crystal  space group  system  functional  remark  result  measured
FeRhPdMn  I-4m2  at 3 GPa  DFT-PBEsol  -  magnetic moment 0.03 μB/atom  -
Sr3IrO6  R-3  -  DFT (r2SCAN)  -  cell volume per atom 15.9 Å3/atom  -
orthorhombic Rb2HfS3  Cmcm  -  r2SCAN+rVV10  -  hole effective mass along the c axis 0.33 m_0; hole effective mass along the b axis 1.4 m_0; hole eff. mass (a direction) 25 m_0  -
tetragonal La2Cu2AsO2S  P4mm  -  DFT (r2SCAN)  -  mean Bader charge on lanthanum atoms 2.02 e; mean Bader charge on copper atoms 0.32 e; mean Bader charge on arsenic atoms -0.88 e; mean Bader charge on oxygen atoms -1.34 e; mean Bader charge on sulfur atoms -1.13 e  -
rhombohedral Zn2GaSbO6  R3  -  DFT (r2SCAN)  -  electron band mass 0.25 m_0  -
orthorhombic SrSbF5  Pbcm  -  r2SCAN+rVV10  -  crystallographic density Dx 4.79 g cm⁻³; decomposition energy (negative if stable) -38 meV per atom; cohesion energy 4.62 eV per atom  -
MnN2Br2  C2/m  -  r2SCAN+rVV10  -  mean Mn Bader volume 12.0 Å³; mean N Bader volume 19.2 Å³; mean Br Bader volume 34.4 Å³  -
rhombohedral HfWTi2C4  R3m  -  r2SCAN+SOC  -  cell volume per atom 10.7 Å3/atom  -
alpha-SrGeO3  -  -  hybrid DFT (HSE06)  -  computed smallest direct gap 5.34 eV; computed E_gap with SO coupling 5.28 eV  band gap 5.2 eV (optical transmission); SrGeO3 (cubic perovskite, Pm-3m): smallest direct gap 3.5 eV
trigonal CeScBr6  P-31m  -  r2SCAN+rVV10  -  computed band gap 0.95 eV  -
tetragonal CrPd3Pt4  I4/mmm  -  DFT (r2SCAN)  -  Cr–Pt nearest-neighbor distance 2.72 angstrom; Pd–Pt nearest-neighbor distance 2.72 angstrom; shortest Pd–Pd distance 2.76 angstrom  -
Cu2GaAlTe4  I-42m  -  r2SCAN with spin–orbit coupling  The undoped crystal's own electrons and holes change the coefficient by 10 μV/K or more up to 10¹⁸ per cm³ at 600 K and up to 10¹⁹ at 900 K, and the second set's often at heavier doping and lower temperature too. Those values, of which some even have their sign reversed, hang on the gap, and on giving electrons and holes the same relaxation time. r2SCAN usually makes a gap too narrow. HSE06 gives these bands a gap of 0.88 eV  ni at room temperature 4.2e+15 cm⁻³; ni at 600 K 5.8e+17 cm⁻³; ni at 900 K 4.3e+18 cm⁻³  -
Mg4MnTe4Se  I-4  at 300 K  r2SCAN+rVV10  -  a-axis lattice thermal conductivity 8.3 W/(m K); κL along b 8.3 W/(m K); lattice thermal conductivity along the c axis 7.7 W/(m K)  -
walstromite (BaCa2Si3O9)  -  -  DFT (r2SCAN)  -  κph,a (300 K, r2SCAN BTE) 2.74 W/(m K); lattice contribution to the thermal conductivity along b at room temperature (Boltzmann transport, r2SCAN meta-GGA) 2.27 W/(m K); r2SCAN BTE lattice thermal conductivity along c at room temperature 2.23 W/(m K); mean free path above which phonons carry half of the heat at room temperature (Boltzmann transport, r²SCAN) 25.2 nm; Tr(κL)/3 of the isotopically pure material at room temperature (BTE, r2SCAN functional) 2.43 W/(m K); four-phonon scattering fraction for heat-carrying modes at room temperature from the Boltzmann transport equation with r2SCAN 9.0 %  -
Ni3B (001)/MgCN2 (01-12) interface  -  -  r2SCAN+rVV10 with HSE06 band edges  this method failed a lab check: a barrier's change between two metals on one substrate  electron Schottky barrier 2.41 eV; hole Schottky barrier 2.61 eV  -
Hf3Mo on a-ZrO2  -  -  DFT (r2SCAN)  a learned potential made the glass  workfunction of the detached gate metal 3.568 eV; unrelaxed work of separation 4.218 J/m²  -